Values from experiment

H3C5BrO2 (P21/c, Z = 4, 173 K, diffraction) | measured | volume of the unit cell 551.5 Å³
CaCO3 (C2/c, Z = 12, diffraction) | measured | volume of the unit cell 722 Å³